Sc$_{3}$GaAl$_{3}$P$_{7}$ in No. 160 by PET-MAD-S 1.6 (machine-learned potential) -> C44 2.65 GPa, Poisson's ratio ν$_{H}$ in the Hill approximation 0.406
Rh$_{2}$Cu$_{3}$ in No. 166 by PET-MAD-S 1.6 (machine-learned potential) -> C44 69.84 GPa, Poisson's ratio ν$_{H}$ in the Hill approximation 0.292, aggregate compressional wave velocity V$_{P}$ 5.106 km/s, transverse sound velocity v$_{t}$ of the polycrystalline aggregate 2.769 km/s, elastic-constant Debye temperature T$_{D}$ 394.8 K
FeCo$_{4}$Pt in No. 216, constrained to the NbCo$_{4}$Pt lattice by PBEsol -> C44 79.03 GPa, largest local magnetic moment (spin contribution) 2.922 Bohr magnetons, Poisson's ratio ν$_{H}$ in the Hill approximation 0.331, aggregate compressional wave velocity V$_{P}$ 5.070 km/s, transverse sound velocity v$_{t}$ of the polycrystalline aggregate 2.548 km/s, elastic-constant Debye temperature T$_{D}$ 371.0 K
Ti$_{3}$Co$_{4}$ in No. 139 by EAM (force field) -> C44 90.88 GPa, Poisson's ratio ν$_{H}$ in the Hill approximation 0.361, aggregate compressional wave velocity V$_{P}$ 5.462 km/s, transverse sound velocity v$_{t}$ of the polycrystalline aggregate 2.547 km/s, elastic-constant Debye temperature T$_{D}$ 356.9 K
Ta$_{8}$Re in No. 139 by PET-OMat-S (machine-learned potential) -> C44 49.10 GPa, Poisson's ratio ν$_{H}$ in the Hill approximation 0.386, aggregate compressional wave velocity V$_{P}$ 3.988 km/s, transverse sound velocity v$_{t}$ of the polycrystalline aggregate 1.720 km/s, elastic-constant Debye temperature T$_{D}$ 221.6 K
Cs$_{3}$Rb$_{2}$AuBi$_{2}$ in No. 166 by PET-OMat-S (machine-learned potential) -> C44 1.42 GPa, Poisson's ratio ν$_{H}$ in the Hill approximation 0.351, aggregate compressional wave velocity V$_{P}$ 1.768 km/s, transverse sound velocity v$_{t}$ of the polycrystalline aggregate 0.847 km/s, elastic-constant Debye temperature T$_{D}$ 78.33 K
V$_{2}$InN in No. 160 by PET-OMAD-S (machine-learned potential) -> C44 73.89 GPa, Poisson's ratio ν$_{H}$ in the Hill approximation 0.274, aggregate compressional wave velocity V$_{P}$ 5.673 km/s, transverse sound velocity v$_{t}$ of the polycrystalline aggregate 3.165 km/s, elastic-constant Debye temperature T$_{D}$ 447.9 K
Ti$_{5}$WCo$_{4}$ in No. 123, at 4 GPa by MACE-MPA-0 (machine-learned potential) -> C44 55.15 GPa, Poisson's ratio ν$_{H}$ in the Hill approximation 0.378, aggregate compressional wave velocity V$_{P}$ 5.640 km/s, transverse sound velocity v$_{t}$ of the polycrystalline aggregate 2.502 km/s, elastic-constant Debye temperature T$_{D}$ 353.3 K
Sc$_{5}$PdGa$_{4}$ in No. 123 by PET-OMAD-S (machine-learned potential) -> C44 66.37 GPa, Poisson's ratio ν$_{H}$ in the Hill approximation 0.317, aggregate compressional wave velocity V$_{P}$ 4.900 km/s, transverse sound velocity v$_{t}$ of the polycrystalline aggregate 2.538 km/s, elastic-constant Debye temperature T$_{D}$ 322.6 K
CaLaAgGa in F-43m by HSE06 -> C44 32.79 GPa, Poisson's ratio ν$_{H}$ in the Hill approximation 0.285, aggregate compressional wave velocity V$_{P}$ 3.783 km/s, transverse sound velocity v$_{t}$ of the polycrystalline aggregate 2.074 km/s, elastic-constant Debye temperature T$_{D}$ 230.7 K
LuInTe$_{2}$ in No. 160 by PBEsol -> C44 24.33 GPa, Poisson's ratio ν$_{H}$ in the Hill approximation 0.248, aggregate compressional wave velocity V$_{P}$ 2.900 km/s, transverse sound velocity v$_{t}$ of the polycrystalline aggregate 1.679 km/s, elastic-constant Debye temperature T$_{D}$ 175.9 K
Zr5VC2N4 in P-6m2 by PET-OMAD-S (machine-learned potential) -> C44 99.95 GPa, Poisson's ratio ν$_{H}$ in the Hill approximation 0.265, aggregate compressional wave velocity V$_{P}$ 7.583 km/s, transverse sound velocity v$_{t}$ of the polycrystalline aggregate 4.290 km/s, elastic-constant Debye temperature T$_{D}$ 629.6 K
SrS$_{3}$ in No. 113 by PET-OMAD-S (machine-learned potential) -> C44 26.13 GPa, Poisson's ratio ν$_{H}$ in the Hill approximation 0.249, aggregate compressional wave velocity V$_{P}$ 4.779 km/s, transverse sound velocity v$_{t}$ of the polycrystalline aggregate 2.761 km/s, elastic-constant Debye temperature T$_{D}$ 329.2 K
In$_{5}$Al$_{2}$Sb$_{7}$ in No. 119 by PET-OMat-S (machine-learned potential) -> C44 26.70 GPa, Poisson's ratio ν$_{H}$ in the Hill approximation 0.292, empirical-model Hv 2.962 GPa, aggregate compressional wave velocity V$_{P}$ 3.628 km/s, transverse sound velocity v$_{t}$ of the polycrystalline aggregate 1.966 km/s, elastic-constant Debye temperature T$_{D}$ 200.4 K
Ru$_{2}$Cu$_{3}$ in No. 166 by PET-OMat-S (machine-learned potential) -> C44 64.50 GPa, Poisson's ratio ν$_{H}$ in the Hill approximation 0.311, aggregate compressional wave velocity V$_{P}$ 5.279 km/s, transverse sound velocity v$_{t}$ of the polycrystalline aggregate 2.766 km/s, elastic-constant Debye temperature T$_{D}$ 392.5 K
ScIrSn in No. 216 by rev-vdW-DF2 -> C44 30.71 GPa, Poisson's ratio ν$_{H}$ in the Hill approximation 0.367, aggregate compressional wave velocity V$_{P}$ 4.282 km/s, transverse sound velocity v$_{t}$ of the polycrystalline aggregate 1.964 km/s, elastic-constant Debye temperature T$_{D}$ 237.8 K
LiRhSe$_{2}$ in No. 164 by PET-OMat-S (machine-learned potential) -> C44 25.70 GPa, Poisson's ratio ν$_{H}$ in the Hill approximation 0.274, aggregate compressional wave velocity V$_{P}$ 3.922 km/s, transverse sound velocity v$_{t}$ of the polycrystalline aggregate 2.189 km/s, elastic-constant Debye temperature T$_{D}$ 275.4 K
ordered In$_{0.6}$Ga$_{0.4}$Sb in No. 119 by PET-OMAD-S (machine-learned potential) -> C44 29.80 GPa, Poisson's ratio ν$_{H}$ in the Hill approximation 0.283, empirical-model Hv 3.385 GPa, aggregate compressional wave velocity V$_{P}$ 3.623 km/s, transverse sound velocity v$_{t}$ of the polycrystalline aggregate 1.992 km/s, elastic-constant Debye temperature T$_{D}$ 207.9 K
TiTaV2Ge2 in P4mm by SevenNet-0 (machine-learned potential) -> C44 50.63 GPa, Poisson's ratio ν$_{H}$ in the Hill approximation 0.422
BeZn$_{3}$S$_{3}$Se in No. 160 by PET-OMat-S+D3(BJ) (machine-learned potential) -> C44 33.30 GPa, Poisson's ratio ν$_{H}$ in the Hill approximation 0.291, aggregate compressional wave velocity V$_{P}$ 5.484 km/s, transverse sound velocity v$_{t}$ of the polycrystalline aggregate 2.976 km/s, elastic-constant Debye temperature T$_{D}$ 372.5 K
YIn$_{2}$AlN$_{4}$ in No. 82 by PET-OMAD-S (machine-learned potential) -> C44 57.93 GPa, Poisson's ratio ν$_{H}$ in the Hill approximation 0.357, aggregate compressional wave velocity V$_{P}$ 5.887 km/s, transverse sound velocity v$_{t}$ of the polycrystalline aggregate 2.773 km/s, elastic-constant Debye temperature T$_{D}$ 380.3 K
MgMoN2 in P63/mmc by PET-OMAD-S (machine-learned potential) -> C44 179.1 GPa, Poisson's ratio ν$_{H}$ in the Hill approximation 0.188, aggregate compressional wave velocity V$_{P}$ 8.947 km/s, transverse sound velocity v$_{t}$ of the polycrystalline aggregate 5.545 km/s, elastic-constant Debye temperature T$_{D}$ 857.5 K
AlN in No. 136 by PET-OMAD-S (machine-learned potential) -> C44 100.9 GPa, Poisson's ratio ν$_{H}$ in the Hill approximation 0.285, empirical-model Hv 13.89 GPa, aggregate compressional wave velocity V$_{P}$ 9.894 km/s, transverse sound velocity v$_{t}$ of the polycrystalline aggregate 5.429 km/s, elastic-constant Debye temperature T$_{D}$ 812.7 K; vs lab value: AlN (P63mc): Poisson's ratio = 0.26, Knoop hardness = 12 GPa (295 K), Debye temperature = 988 K (300 K); AlN (wurtzite, P63mc): longitudinal speed of sound = 10127 m/s, transverse speed of sound = 6333 m/s
KAg$_{3}$ZrSe$_{4}$ in No. 215 by AM05 -> C44 2.12 GPa, Poisson's ratio ν$_{H}$ in the Hill approximation 0.426
Ca2CuO3 in Immm by r2SCAN -> C44 113 GPa, C66 42.3 GPa
MnRu$_{3}$Ga$_{2}$ in No. 164 by SevenNet-0 (machine-learned potential) -> C44 40.03 GPa, Poisson's ratio ν$_{H}$ in the Hill approximation 0.388, aggregate compressional wave velocity V$_{P}$ 5.046 km/s, transverse sound velocity v$_{t}$ of the polycrystalline aggregate 2.160 km/s, elastic-constant Debye temperature T$_{D}$ 303.7 K
Hg$_{3}$S$_{2}$Te in No. 186 by PET-OMAD-S (machine-learned potential) -> C44 3.45 GPa, Poisson's ratio ν$_{H}$ in the Hill approximation 0.422, aggregate compressional wave velocity V$_{P}$ 2.777 km/s, transverse sound velocity v$_{t}$ of the polycrystalline aggregate 1.019 km/s, elastic-constant Debye temperature T$_{D}$ 113.2 K
Sn$_{3}$Pt$_{2}$S$_{8}$Se$_{2}$ in No. 156 by rVV10 -> C44 12.22 GPa, Poisson's ratio ν$_{H}$ in the Hill approximation 0.266
NbNi in No. 123 by PET-OMat-S (machine-learned potential) -> C44 100.5 GPa, Poisson's ratio ν$_{H}$ in the Hill approximation 0.366, aggregate compressional wave velocity V$_{P}$ 5.320 km/s, transverse sound velocity v$_{t}$ of the polycrystalline aggregate 2.444 km/s, elastic-constant Debye temperature T$_{D}$ 337.2 K
CoNiPt$_{6}$ in No. 139 by MACE-MPA-0 (machine-learned potential) -> C44 92.84 GPa, Poisson's ratio ν$_{H}$ in the Hill approximation 0.359, aggregate compressional wave velocity V$_{P}$ 4.429 km/s, transverse sound velocity v$_{t}$ of the polycrystalline aggregate 2.074 km/s, elastic-constant Debye temperature T$_{D}$ 284.2 K
Co1 Mn1 Nb1 Si2 in No. 119 by PBEsol (remark: not the ground state) -> C44 90.31 GPa, Poisson's ratio ν$_{H}$ in the Hill approximation 0.334, aggregate compressional wave velocity V$_{P}$ 6.780 km/s, transverse sound velocity v$_{t}$ of the polycrystalline aggregate 3.387 km/s, elastic-constant Debye temperature T$_{D}$ 482.3 K
CoIn2 in I4/mcm by SevenNet-0 (machine-learned potential) -> C44 17.21 GPa, Poisson's ratio ν$_{H}$ in the Hill approximation 0.357, aggregate compressional wave velocity V$_{P}$ 3.176 km/s, transverse sound velocity v$_{t}$ of the polycrystalline aggregate 1.499 km/s, elastic-constant Debye temperature T$_{D}$ 187.8 K